| compound | symmetry | system | functional | remark | result | measured |
|---|---|---|---|---|---|---|
| NaGeB$_6$ | Imma, #74 | - | r2SCAN | - | mass per unit volume 3.44 g/cm^3; ΔE vs. competing phases 106 meV/atom; E$_{coh}$ per atom 5.26 eV atom⁻¹ | - |
| Na₂HoMoO₄(PO₄) | Ibca, no. 73 | - | HSE06 | 4f levels left out | calculated band-gap energy 5.75 eV | - |
| Ba$_2$Zn$_3$Ge$_5$ | P$\bar{4}$m2, #115 | - | r2SCAN | - | E$_{form}$ -0.37 eV atom⁻¹ | - |
| ScAsO3 | C2/c | at 300 K | r2SCAN | - | median mean free path of heat carriers 51 nm; median group velocity v$_g$ of the heat carriers 3.0 km/s; median heat-carrier lifetime 13 ps | - |
| Cd3V on amorphous SiO2 | - | - | r²SCAN with HSE06 band edges | a learned potential made the glass; doubtful | Schottky barrier Φ$_p$ 5.46 eV | - |
| CsClF6 | R-3m | - | HSE06 | - | E$_{form}$ -1.11 eV atom⁻¹ | - |
| RbLaV2O6 | Fm-3m | - | PET-OMat-S (machine-learned potential) | without LO-TO splitting | ω$_{max}$(Γ) 746 cm⁻¹ | - |
| MgAl$_4$O$_7$ | C2/c, #15 | - | r2SCAN | - | modulus of rigidity 59 GPa; modulus of elasticity 156 GPa | - |
| MnCrSb$_2$O$_8$ | Cmmm, #65 | at 600 K | r²SCAN+U | - | 50% thermal conductivity accumulation frequency 112 cm⁻¹; 90% thermal conductivity accumulation frequency 281 cm⁻¹ | - |
| Fr$_3$AuPo | P6$_3$/m, #176 | - | r²SCAN+rVV10 | - | principal component of the electric field gradient at the francium site -12.5 ×10²¹ V/m²; Fr quadrupolar asymmetry parameter η$_Q$ 0.25; principal component of the electric field gradient at the polonium site -9.86 ×10²¹ V/m²; Po quadrupolar asymmetry parameter η$_Q$ 0.00 | - |
| Zr$_2$TaMoC$_4$ | R3m, #160 | - | r2SCAN | - | density of states within about 0.2 eV of the Fermi energy 0.316 states/eV per atom | - |
| Mg$_2$FeNb$_2$O$_8$ | C2/c, #15 | - | r²SCAN+U shifted to the HSE06 gap | - | refractive index for 589 nm light polarised parallel to the b-axis 2.15; real part of the refractive index at 589 nm with the electric field 34° off the a axis 2.18; principal refractive index at 589 nm (axis inclined 34° to c) 2.22 | - |
| BiInTeS$_2$ | P2$_1$/m, #11 | point defect V$_{\mathrm{Te}}$ | r²SCAN+rVV10 with HSE06 band edges | further charges may be stable | ε(2+/0) − E$_v$ 0.85 eV; E$_c$ − ε(2+/0) 0.76 eV | - |
| beta-BaZn$_2$As$_2$ | - | holes in the valence band | r²SCAN + SOC | The undoped crystal's own electrons and holes change the coefficient by 10 μV/K or more up to 10¹⁹ per cm³ at 300 K, up to 10²⁰ at 600 K and up to 10²⁰ at 900 K, and the second set's often at heavier doping and lower temperature too. Those values, of which some even have their sign reversed, hang on the overlap, and on giving electrons and holes the same relaxation time. r2SCAN can close a real gap. HSE06 gives these bands a gap of 0.27 eV | maximum power factor divided by relaxation time at 300 K with a Seebeck coefficient magnitude of at least 100 μV/K 2.2 ×10¹⁰ W/(m K² s); maximum power factor divided by relaxation time at 600 K with a Seebeck coefficient magnitude of at least 100 μV/K 10 ×10¹⁰ W/(m K² s) | - |
| HgCd3Se4 | Pmn21 | interstitial Cd | HSE06 | further charges may be stable | ε(2+/+) − E$_v$ 1.10 eV; E$_c$ − ε(2+/+) 0.03 eV; ε(+/0) − E$_v$ 1.14 eV; E$_c$ − ε(+/0) 0.00 eV | - |
| YPd2O4 | I41/a | - | r2SCAN | - | λ at the reflectance dip 650 nm; dip reflectivity R$_{dip}$ 14 % | - |
| CaTi2In2Ga2 | Imm2 | - | PBEsol | - | bulk modulus B 82 GPa | - |
| baddeleyite-type TiO2 | P21/c | Al on Ti's site | HSE06 | - | ε(+/0) − E$_v$ 0.54 eV; E$_c$ − ε(+/0) 3.30 eV; ε(0/−) − E$_v$ 0.74 eV; E$_c$ − ε(0/−) 3.10 eV | - |
| Ba$_2$ZnWO$_6$ (barium zinc tungstate) | Fm$\bar{3}$m, #225 | - | PBEsol | - | cell volume per atom 13.2 Å³ per atom | volume 13.37 Å³/atom (diffraction) |
| C18H12CuN6S4 | P-1 | - | HSE06 | - | calculated band-gap energy 1.94 eV | - |
| SrCa$_2$CrF$_8$ | Pmmm, #47 | - | HSE06 | - | calculated band-gap energy 3.99 eV | - |
| barium manganese scandium telluride (Ba₂MnScTe₅) | Cmc2₁, orthorhombic | - | r²SCAN+rVV10 | - | stiffness matrix element C$_{44}$ 8.1 GPa; stiffness matrix element C$_{55}$ 27.7 GPa; stiffness matrix element C$_{66}$ 18.4 GPa | - |
| In$_5$AlN$_4$Sb$_2$ | P3m1, #156 | - | HSE06 | - | E$_{form}$ -0.04 eV atom⁻¹ | - |
| C$_6$N$_4$ (tetracyanoethylene) | P2$_1$/c, #14 | at 1.5 GPa | PET-OMat-S+D3(BJ) (machine-learned potential) | without LO-TO splitting | ω$_{max}$(Γ) 2291 cm⁻¹ | - |
| Ti$_{10}$VBi$_5$ | I422, #97 | - | r2SCAN | - | electronic density of states N(E$_F$) with SO coupling 0.73 per eV per atom | - |
| (10$\bar{1}$) Ti$_4$CN$_3$ surface | P2/c, #13 | Ti$_4$CN$_3$ termination above Ti$_4$CN$_3$ | r2SCAN | - | E$_{vac}$ − E$_F$ 3.06 eV | - |
| Ba$_3$Ta$_2$O$_8$ | R$\bar{3}$m, #166 | holes in the valence band | r²SCAN + SOC | The holes are so heavy that they may hop rather than move in bands, which the calculation assumes | Seebeck coefficient (1e+18 cm⁻³ doping, 300 K) 791 uV/K; Seebeck coefficient (1e+19 cm⁻³ doping, 300 K) 593 uV/K; Seebeck coefficient (1e+20 cm⁻³ doping, 300 K) 395 uV/K; Seebeck coefficient (1e+21 cm⁻³ doping, 300 K) 198 uV/K | - |
| Y$_5$Mg$_3$ | P4/mmm, #123 | - | r2SCAN | - | E$_{form}$ -0.07 eV atom⁻¹ | - |
| film of tetragonal Ba$_2$PbO$_4$(110) on cubic Si(110), fit 2 | - | - | r²SCAN+rVV10 | - | interface separation energy 2.44 J m⁻²; shortest interfacial contact distance 1.61 Å; dipole-induced potential shift at the interface -0.815 eV | - |
| Pd$_{12}$Ag$_3$Al | P4/mmm, #123 | - | r2SCAN | - | imaginary part of the interband dielectric function at 3 eV 9.3; imaginary part of the interband dielectric function at 5 eV 4.8 | - |
| BaY$_2$Se$_4$ | Pnma, #62 | - | evGW0 | - | calculated band-gap energy 2.98 eV | - |
| Pm-3m YPd3(111) on P-3m1 ZrS2(0001) | - | - | r²SCAN+rVV10 with HSE06 band edges | this method failed a lab check: a barrier's change between two metals on one substrate | Schottky barrier Φ$_n$ 0.248 eV; Schottky barrier Φ$_p$ 1.42 eV | - |